First-principles data

When MnIBr (P21/c, no. 14) is calculated with r²SCAN+U+rVV10, the principal component of the electric field gradient at the manganese site is 0.56 ×10²¹ V/m², the asymmetry parameter η of the Mn EFG tensor is 0.71, the magnitude of the Mn quadrupole coupling constant is 4.46 MHz, the position of the highest-frequency peak in the manganese NQR spectrum is 1.24 MHz, the principal component of the electric field gradient at the iodine site is -1.77 ×10²¹ V/m² and the asymmetry parameter η of the I EFG tensor is 0.80.

When 4H-Au (P63/mmc) is calculated with PBEsol + SOC, the TCR at 300 K is 0.34 % per K, the resistivity ρ at T = 77 K is 0.74 μΩ·cm, the resistivity of a 8 nm nanowire along the most favorable of the three axes at 300 K is 9.5 μΩ·cm, the current-weighted MFP at 300 K is 26 nm, the transport relaxation time τtr (Drude model, 300 K) is 21 fs and the electronic thermal conductivity κe at 300 K estimated using the Wiedemann-Franz law is 220 W m⁻¹ K⁻¹.

We ran r2SCAN on TiCo4Ir (F-43m, no. 216) and found that its titanium 3d occupation number per atom is 3.0, its occupied Ti 3d band centre relative to EF is -2.34 eV, its cobalt 3d occupation number per atom is 7.7, its occupied Co 3d band centre relative to EF is -3.16 eV, its iridium 5d occupation number per atom is 8.1 and its occupied Ir 5d band centre relative to EF is -3.24 eV.

We ran r2SCAN on ThRhH6 (R-3m) and found that its hyperbolic bandwidth is 0.00 eV and its avg. Im ε_inter for λ from 800 to 2500 nm is 8.6.

We ran r2SCAN on Hf2Ti4In3N3 (C2/c, no. 15) and found that its orbital-resolved DOS at EF for Hf 5d (eV⁻¹ per Hf atom) is 0.48, its orbital-resolved DOS at EF for Ti 3d (eV⁻¹ per Ti atom) is 0.97, its orbital-resolved DOS at EF for In 5s (eV⁻¹ per In atom) is 0.012, its orbital-resolved DOS at EF for In 5p (eV⁻¹ per In atom) is 0.14 and its orbital-resolved DOS at EF for N 2p (eV⁻¹ per N atom) is 0.045.

When Np2O2BrCl (P4mm, no. 99) is calculated with r2SCAN, the distance to the convex hull is 0.0 meV/atom, the cohesive energy per atom is 5.91 eV per atom, the mass density is 8.78 g/cm3 and the ΔEf with SOC is -2.990 eV per atom.

When ZnFe2AsO4 (C2/c, no. 15) is calculated with r²SCAN+U, the magnitude of the As quadrupole coupling constant is 251 MHz and the position of the highest-frequency peak in the arsenic NQR spectrum is 126 MHz.

We ran r2SCAN on PtAlO2 (R-3m, no. 166) and found that its incompressibility is 239 GPa.

When C22H19CuN3O5S (P1, no. 1) is calculated with r²SCAN+rVV10, the spontaneous magnetization is 0.024 T.

When Rb2Li2HfS4 (C2/m, no. 12) is calculated with r²SCAN + SOC, the VB spin splitting is 0.00 meV, the spin-splitting parameter α of the valence band is 0.00 eV Å, the conduction-band spin splitting is 0.00 meV and the linear spin-splitting coefficient of the conduction band is 0.00 eV Å.

We ran r²SCAN+rVV10 on ZrSe2 (zirconium diselenide) (P-6m2, no. 187) and found that its zirconium 4d occupation number per atom is 2.7, its selenium 4p occupation number per atom is 4.5 and its selenium 4p band centre (filled states only, valence band top at zero) is -2.56 eV.

We ran r2SCAN on BaSrMg2In2 (P-3m1, no. 164) and found that its real dielectric function ε1(633 nm) is -4.2 and its imaginary part of the relative permittivity at 633 nm is 15.

When BaYTe2 (P4/mmm, no. 123) is calculated with MACE-MPA-0 (machine-learned potential), the single-crystal elastic constant C44 is 15.65 GPa, the VRH Poisson's ratio is 0.267, the isotropic aggregate VP is 3.713 km s⁻¹, the transverse acoustic velocity vT in polycrystalline form is 2.094 km s⁻¹ and the Debye temperature from elastic constants is 209.4 K.

When the (110) surface of NaH (Fm-3m) (ending in NaH over NaH, from the bulk band edges) is calculated with r2SCAN, the surface electron affinity is 0.3 eV.

We ran r2SCAN on NbAu3 (P4/mmm) and found that its incompressibility is 166 GPa.

We ran r2SCAN on V5SiC2 (I4/mcm, no. 140) and found that its principal component of the electric field gradient at the silicon site is 0.70 ×10²¹ V/m², its asymmetry parameter η of the Si EFG tensor is 0.00, its principal component of the electric field gradient at the carbon site is 0.82 ×10²¹ V/m² and its asymmetry parameter η of the C EFG tensor is 0.17.

We ran HSE06+BSE on RaAs2O6 (P-31m, no. 162) and found that its binding energy Eb of the lowest-energy direct exciton is 0.704 eV and its n(589 nm) with excitonic effects is 1.939.

When ScMgB4 (Immm, no. 71) is calculated with r2SCAN (remark: metallic, and in good metals electrons carry most of the heat), the Pugh's ratio B/G is 1.04, the P-wave velocity VP is 11.2 km s⁻¹, the shear wave velocity is 7.30 km s⁻¹, the mean sound speed is 8.01 km s⁻¹, the ΘD is 1113 K and the κ_min is 3.1 W m⁻¹ K⁻¹.

When NaPtF6 (R-3, no. 148) is calculated with HSE06, the maximum absolute local magnetic moment on Pt (atomic-sphere integration) is 0.45 μB.

When Tl2Ti(IO3)6 (R-3, no. 148) is calculated with r2SCAN, the vibrational frequency with the highest IR intensity is 619 cm-1, the intensity of the strongest IR band is 10538 km/mol, the total infrared intensity is 27192 km/mol and the max. polar LO freq. is 822 cm-1.

We ran r²SCAN+rVV10 on Mn2CrVTe6 (R3, no. 146) (remark: metallic, and in good metals electrons carry most of the heat) and found that its Pugh's ratio B/G is 2.15, its P-wave velocity VP is 3.85 km s⁻¹, its shear wave velocity is 2.06 km s⁻¹, its mean sound speed is 2.30 km s⁻¹, its ΘD is 233 K and its κ_min is 0.51 W m⁻¹ K⁻¹.

We ran r2SCAN on YCoAs2 (P4/nmm, no. 129) and found that its orbital-resolved DOS at EF for Y 4d (eV⁻¹ per Y atom) is 0.55, its orbital-resolved DOS at EF for Co 3d (eV⁻¹ per Co atom) is 0.81, its orbital-resolved DOS at EF for As 4s (eV⁻¹ per As atom) is 0.027 and its orbital-resolved DOS at EF for As 4p (eV⁻¹ per As atom) is 0.30.

When Ta5Al (Cmmm) is calculated with r2SCAN, the imaginary part of the interband dielectric function at 0.5 eV is 98, the imaginary part of the interband dielectric function at 0.75 eV is 58, the imaginary part of the interband dielectric function at 1 eV is 41, the imaginary part of the interband dielectric function at 1.25 eV is 29, the imaginary part of the interband dielectric function at 1.5 eV is 25 and the imaginary part of the interband dielectric function at 2 eV is 26.

We ran r²SCAN+rVV10 on CaMnSi (P4/nmm, no. 129) and found that its maximum spin moment within an atomic sphere is 3.72 μB. In experiments on it, the ordered moment is 3.27 μB (powder, for Mn, neutron diffraction).

When InGeSe (R-3m, no. 166) is calculated with r²SCAN+rVV10 and r²SCAN, the orientationally averaged clamped-ion permittivity is 9.54.

We ran r2SCAN on GdC6N9 (Cmcm, no. 63) and found that its Bader partial charge averaged over Gd sites is 2.30 e, its Bader partial charge averaged over C sites is 1.80 e and its Bader partial charge averaged over N sites is -1.45 e.

When Ag2Te (P4212) is calculated with r²SCAN+rVV10, the solar absorptance αs (opaque) is 61 %, the luminous transmittance of a 10 nm thick film is 34 %, the hyperbolic bandwidth is 0.00 eV and the avg. Im ε_inter for λ from 800 to 2500 nm is 4.0.

We ran r2SCAN on RbTaSi3O9 (P-6c2, no. 188) and found that its effective mass of electrons along the crystallographic c axis is 1.2 m_0.

When Sr2Pt4ZnGa3 (P-4m2) is calculated with r2SCAN, the ΔEf is -0.9 eV per atom.

When AlAsTe (P213) is calculated with r2SCAN, the Bader partial charge averaged over Al sites is 1.96 e, the Bader partial charge averaged over As sites is -1.24 e and the Bader partial charge averaged over Te sites is -0.72 e.

We ran r2SCAN on CsAgIrF6 (C2, no. 5) and found that its ⟨V_Bader⟩(Cs) is 37.9 Å3, its ⟨V_Bader⟩(Ag) is 21.9 Å3, its ⟨V_Bader⟩(Ir) is 12.4 Å3 and its ⟨V_Bader⟩(F) is 16.0 Å3.

We ran r²SCAN+rVV10 on CrSbSe3 (chromium antimony triselenide) (Pnma, no. 62) and found that its density of states effective mass for electrons is 1.5 m_0, its effective DOS Nc (T = 300 K) is 4.6e+19 per cm³, its gap to the next-higher conduction band in the same spin channel is 0.00 eV, its exchange splitting between the conduction band minima of the two spin channels is 0.30 eV, its hole effective mass mh* is 0.77 m_0 and its density of states effective mass of holes is 0.50 m_0.